Calculated properties

Mg6SbPN2 [R32] by r2SCAN meta-GGA → calculated energy band gap 1.75 eV
NaBaThF7 [P21/m] by DFT-LDA → calculated energy band gap 6.52 eV
KOsO4Cl [F-43m] by an optimally tuned hybrid with spin-orbit coupling → calculated energy band gap 4.60 eV
AcAsOSe2 [P21/m] by GW (G0W0@r2SCAN) → calculated energy band gap 0.71 eV
Li7Ag2N3 [R-3m] by HSE06 hybrid DFT → calculated energy band gap 1.52 eV
BaS [Fm-3m], cell parameters taken from PbS by GGA-PBEsol → calculated energy band gap 1.40 eV; vs experimental value: unstrained BaS (NaCl type, Fm-3m): band gap = 3.81 eV (single crystal, 2 K, indirect, X conduction band to Gamma valence band)
HfTaTc [Cmcm] by GGA-PBEsol → calculated energy band gap 0.00 eV
Zr2N2S [P-3m1], +1% biaxial strain in the (0001) plane by WC → calculated energy band gap 0.55 eV; vs experimental value: Zr2N2S (P63/mmc): optical gap = 2.9 eV (film, nanostructure, 99 nm, ellipsometry)
BeZnSe2 [R3m] by r2SCAN meta-GGA → calculated energy band gap 2.84 eV
Mg2PdO4 [Imma] by HSE06 hybrid DFT → calculated energy band gap 2.46 eV
CsNbO3 [Amm2] by GGA-PBE → calculated energy band gap 3.77 eV
Li3CuCl2 [P4/nmm] by optB86b-vdW → calculated energy band gap 0.00 eV